First-principles data

Task: estimate the r²SCAN result for Sc4SnGeC2 (P-6m2).
Answer: electric field gradient (EFG) V_zz at carbon nuclei 0.47 ×10²¹ V/m² and carbon electric field gradient (EFG) asymmetry parameter 0.00

Q: What does r²SCAN+U+rVV10 give for Rb2CoBr2F2 (C2/m)?
A: The avg. Bader charge (Rb) is 0.87 e, the avg. Bader charge (Co) is 1.33 e, the avg. Bader charge (Br) is -0.72 e and the avg. Bader charge (F) is -0.82 e.

Task: estimate the SCAN result for YAG garnet.
Answer: average volume per atom 10.8 A^3/atom
In the lab, it shows a volume of 10.80 Å³/atom (293 K, diffraction).

Task: estimate the r²SCAN+rVV10 result for amorphous Si76Ca24 oxynitride with 18% N (remark: a learned potential made the glass).
Answer: Born effective charge averaged over Ca atoms 2.38 e, Born effective charge averaged over N atoms -2.08 e, Born effective charge averaged over O atoms -1.78 e and Born effective charge averaged over Si atoms 3.15 e

Task: estimate the the RPA on the bulk modulus (on r²SCAN's orbitals) result for ScMg2Al (F-43m).
Answer: B_0 (RPA) 57.6 GPa

Task: estimate the r²SCAN+rVV10 result for Cs2RhBr6 (Fm-3m).
Answer: n(Cs 5p) per atom summed over filled states 6.0, cesium 5p band centre (filled states only, Fermi level at zero) -6.50 eV, n(Rh 4d) per atom summed over filled states 7.6, rhodium 4d band centre (filled states only, Fermi level at zero) -2.66 eV, n(Br 4p) per atom summed over filled states 5.4 and bromine 4p band centre (filled states only, Fermi level at zero) -1.56 eV

Q: What does r²SCAN+rVV10 give for WMoTe2Se2 (P3m1)?
A: The Bader volume averaged over W sites is 15.5 Å³, the Bader volume averaged over Mo sites is 15.0 Å³, the Bader volume averaged over Te sites is 28.8 Å³ and the Bader volume averaged over Se sites is 25.2 Å³.

Q: What does r²SCAN and r²SCAN+rVV10 give for Ba4GeP4 (P-43n)?
A: The ω_LO,max is 334 cm-1.

Q: What does r²SCAN+rVV10 give for the 121Sb Mössbauer spectrum of Sr4SbNTe (Cmcm)?
A: The Sb Mössbauer isomer shift with respect to InSb is 1.60 mm/s, the Sb Mössbauer quadrupole coupling constant e²qQ is 3.09 mm/s, the electric field gradient (EFG) V_zz at antimony nuclei is -7.06 ×10²¹ V/m² and the antimony electric field gradient (EFG) asymmetry parameter is 0.12.

Q: What does r²SCAN give for TiCoGa (P-62m)?
A: The N(E_F) is 0.51 per eV per atom.

Q: What does r²SCAN give for LaYGe2 (Amm2)?
A: The (ρλ)_max (worst transport axis) is 58.0 ×10⁻¹⁶ Ω m² and the transport spin polarization is 9 %.

Q: What does r²SCAN+rVV10 give for a film of TaB2(0001) on CaMoO4(101) (remark: this method failed a lab check: work of separation)?
A: The ideal work of separation is 1.75 J m⁻².

Task: estimate the r²SCAN result for Pd6Zn5Sb (Cmmm).
Answer: N(E_F) 0.36 per eV per atom

Q: What does r²SCAN give for Mg2Pd5Cu (Pbam)?
A: The Pd 4d projected DOS at the Fermi level (states/eV per Pd atom) is 0.38 and the Cu 3d projected DOS at the Fermi level (states/eV per Cu atom) is 0.27.

Q: What does PBEsol+DMFT at 600 K with a fixed double counting, paramagnetic give for Ta3S2 (I4/mmm)?
A: The band gap of the paramagnetic state from DMFT is 0.0 eV, the DMFT mass enhancement 1/Z is 1.07, the DMFT Sommerfeld coefficient per mole of formula units is 4.9 mJ/(mol K²), the instantaneous on-site magnetic moment m_inst (DMFT) is 1.651 Bohr magnetons and the long-lived local magnetic moment (DMFT) is 0.03 Bohr magnetons.

Q: What does GGA-PBEsol give for ThSi2-type BaGe2 (I41/amd)?
A: The formation enthalpy is -0.55 eV/atom.

Task: estimate the r²SCAN result for PdZn8 (I4/mmm).
Answer: reflectivity (450 nm) 73 %, reflectivity (550 nm) 76 %, reflectivity (633 nm) 77 % and reflectivity (650 nm) 78 %

Q: What does GGA-PBEsol give for CrNbC2 (Pmm2)?
A: The lowest Γ-point phonon frequency excluding acoustic modes (imaginary reported as negative) is 224.8 cm-1.

Q: What does r²SCAN+rVV10 give for NaAg2TaS4 (I-42m)?
A: The average volume per atom is 24.1 A^3/atom.

Q: What does GGA-PBEsol give for a platinum atom occupying a palladium lattice site (Pt_Pd) (site 1 of 5) in NbPd14Ag (P4/mmm) (1 in 28)?
A: The energy of substitution is -0.09 eV.

Task: estimate the r²SCAN+U result for Mg30FeVO32 (P4/mmm).
Answer: n(Fe 3d) per atom summed over filled states 6.2, centroid of the occupied Fe 3d PDOS (E_VBM = 0) -4.44 eV, n(V 3d) per atom summed over filled states 3.6, centroid of the occupied V 3d PDOS (E_VBM = 0) -1.07 eV, n(O 2p) per atom summed over filled states 5.5 and centroid of the occupied O 2p PDOS (E_VBM = 0) -4.92 eV

Task: estimate the r²SCAN result for AlSn4 (P2/c).
Answer: average volume per atom 26.2 A^3/atom

Q: What does rev-vdW-DF2 give for a sheet of BiSbSe2Te (R3m) (2 layers)?
A: The computed electronic band gap is 0.54 eV.
In experiments on bulk BiSbSe2Te (phase not stated), the band gap is 0.3 eV (single crystal, approximate, bulk gap of topological insulator).

Q: What does r²SCAN give for the (210) face of B2 SmRh?
A: The electron work function is 3.04 eV.

Task: estimate the r²SCAN with HSE06 band edges result for the Hf3In/Al2O3 interface (remark: a learned potential made the glass; doubtful).
Answer: p-type Schottky barrier height 4.49 eV

Task: estimate the HSE06 with spin–orbit coupling result for holes in the valence band of LiBa2Si3 (Fddd).
Answer: S (900 K, doping 1e+20 cm⁻³) 146 μV K⁻¹ and S (900 K, doping 1e+21 cm⁻³) 103 μV K⁻¹

Q: What does r²SCAN give for CeThS4 (P4/mmm)?
A: The average volume per atom is 24.2 A^3/atom.

Q: What does optB86b-vdW give for InBiSe2 (R3m) (remark: doubtful: it includes the strain energy of another functional's geometry)?
A: The formation enthalpy is -0.37 eV/atom.

Task: estimate the r²SCAN result for Zr4RhGa (I422).
Answer: Bader volume averaged over Zr sites 18.9 Å³, Bader volume averaged over Rh sites 23.3 Å³ and Bader volume averaged over Ga sites 20.7 Å³

Q: What does GGA-PBEsol give for Y2SnSe4 (C2/m)?
A: The formation enthalpy is -1.43 eV/atom.

Q: What does GGA-PBEsol give for In4Al3N7 (R3m)?
A: The hole conductivity effective mass (directional harmonic mean) is 0.321 m_0, the shear modulus (VRH average) is 67.77 GPa, the polycrystalline Young's modulus (Hill) is 177.7 GPa, the second-order elastic constant C11 is 260.8 GPa and the second-order elastic constant C12 is 103.0 GPa.

Task: estimate the r²SCAN+rVV10 result for Cs2RbCd2Cl7 (I4/mmm).
Answer: n(Cl 3p) per atom summed over filled states 5.7 and centroid of the occupied Cl 3p PDOS (E_VBM = 0) -1.18 eV